Calculated properties

With DFT-HSE06, we obtain for tetragonal VRuCo₂ (P4/mmm) an electronic density of states near the Fermi level (within about 0.4 eV) of 0.545 states/eV per atom and a highest Gamma-point phonon wavenumber of the calculated cell of 318.7 cm-1.
Calculations on a neutral vacancy on the gallium sublattice (site 2 of 4) in tetragonal AgIn₂Ga₉ (P4/mmm) (24-atom cell) with DFT (LDA) yield an electronic density of states near the Fermi level (within about 0.4 eV) of 0.404 states/eV per atom.
Calculations on germanium-site aluminum in trigonal Mg₃IrGa₃Ge₂ (P31m) (1 in 6) with vdW-DF2 yield an electronic density of states near the Fermi level (within about 0.4 eV) of 0.328 states/eV per atom.
With DFT-PBEsol, we obtain for tetragonal TaVIr₂ (P4/mmm) (4 + 4 superlattice) an electronic density of states near the Fermi level (within about 0.4 eV) of 0.942 states/eV per atom.
With DFT-PBEsol, we obtain for rhombohedral ScRu₂RhGa₄ (R3̄m) an electronic density of states near the Fermi level (within about 0.4 eV) of 0.351 states/eV per atom.
With DFT-HSE06, we obtain for a neutral O vacancy (site 2 of 3) in Li4Fe3CoO8 (C2/m) (32-atom cell) (remark: doubtful: the cells may be in different spin or electronic states, so their differences needn't come from the stated change) an electronic density of states near the Fermi level (within about 0.4 eV) of 0.003 states/eV per atom, a total spin magnetic moment of the cell of 14 Bohr magnetons and a largest local spin magnetic moment μ_spin of 3.646 Bohr magnetons.
With SOGGA11, we obtain for Ni substituting for Rh in RhSi2 (C2/m) (1 in 12) (remark: doubtful) an electronic density of states near the Fermi level (within about 0.4 eV) of 0.256 states/eV per atom.
With DFT (LDA), we obtain for orthorhombic HfTa₃C₄ (Cmmm) an electronic density of states near the Fermi level (within about 0.4 eV) of 0.294 states/eV per atom.
With DFT-r2SCAN, we obtain for cubic FeCr₂S₄ (iron chromium sulfide) (Fd3̄m) an electronic density of states near the Fermi level (within about 0.4 eV) of 0.361 states/eV per atom, a spin polarization near the Fermi level of 96.07 % and a largest local spin magnetic moment μ_spin of 3.200 Bohr magnetons. In experiments on it, the ordered moment is 3.69 μB (for Fe, at 4 K, by neutron diffraction, on a powder).
With DFT-PBEsol, we obtain for Ti3Co3IrAl (C2221) an electronic density of states near the Fermi level (within about 0.4 eV) of 0.809 states/eV per atom, a spin polarization near the Fermi level of 21.95 % and a largest local spin magnetic moment μ_spin of 0.949 Bohr magnetons.
Calculations on Co substituting for Si in VSi2 (P3212) (1 in 18) with r²SCAN+rVV10 yield an electronic density of states near the Fermi level (within about 0.4 eV) of 0.522 states/eV per atom.
With HSE06+D3(BJ), we obtain for 1T-titanium ditelluride an electronic density of states near the Fermi level (within about 0.4 eV) of 0.294 states/eV per atom.
Calculations on a neutral vacancy on the germanium sublattice in hexagonal Hf₂GeSb (P6₃/mmc) (32-atom cell) with optB88-vdW yield an electronic density of states near the Fermi level (within about 0.4 eV) of 0.517 states/eV per atom.
Calculations on a neutral N interstitial in ZrNb2MoN4 (P3m1) (32-atom cell) with r²SCAN+SOC yield an electronic density of states near the Fermi level (within about 0.4 eV) of 0.307 states/eV per atom.
Calculations on a neutral Cu-on-Pd antisite (next to 3 Cu, 5 In and 3 Ni) in PdNiCuIn2 (P3m1) (30-atom cell) with DFT-r2SCAN yield an electronic density of states near the Fermi level (within about 0.4 eV) of 0.467 states/eV per atom.
Calculations on hexagonal Ti₂PtAl₃ (P6₃/mmc) with vdW-DF-C09 yield an electronic density of states near the Fermi level (within about 0.4 eV) of 0.944 states/eV per atom, a spin polarization near the Fermi level of -4.57 % and a largest local spin magnetic moment μ_spin of 0.320 Bohr magnetons.
Calculations on gold-site silver (next to 6 Al and 3 Sc) in hexagonal ScAuAl (P6̄2c) (1 in 12) with DFT-PBEsol (remark: doubtful: the cells may differ in a second way, such as a distortion that only some of them made, so their differences needn't come from the stated change) yield an electronic density of states near the Fermi level (within about 0.4 eV) of 0.377 states/eV per atom.
Calculations on selenium-site tellurium (site 1 of 3) in triclinic Nb₂Mo₂S₅Se₃ (P1) (1 in 6) with HSE12s yield an electronic density of states near the Fermi level (within about 0.4 eV) of 0.414 states/eV per atom.
With vdW-DF2, we obtain for Sr4LaZn (P4/mmm) an electronic density of states near the Fermi level (within about 0.4 eV) of 1.418 states/eV per atom.
Calculations on monoclinic Ti₂Nb₂C₃ (C2/m) with DFT-PBEsol yield an electronic density of states near the Fermi level (within about 0.4 eV) of 0.390 states/eV per atom.
With r²SCAN+rVV10, we obtain for trigonal VSn₄S₄Se₆ (P3m1) an electronic density of states near the Fermi level (within about 0.4 eV) of 0.233 states/eV per atom, a spin polarization near the Fermi level of 68.66 % and a largest local spin magnetic moment μ_spin of 1.595 Bohr magnetons.
Calculations on hexagonal ScTiB₄ (P6/mmm) (1 + 1 superlattice) with AM05 yield an electronic density of states near the Fermi level (within about 0.4 eV) of 0.245 states/eV per atom.
Calculations on tetragonal Ca₄Co₄B₃C (I4mm) with DFT (LDA) yield an electronic density of states near the Fermi level (within about 0.4 eV) of 0.488 states/eV per atom.
With DFT-PBEsol, we obtain for a neutral vacancy on the titanium sublattice (site 4 of 4) in tetragonal Ti₄Cu₃Al (P4mm) (32-atom cell) an electronic density of states near the Fermi level (within about 0.4 eV) of 0.646 states/eV per atom.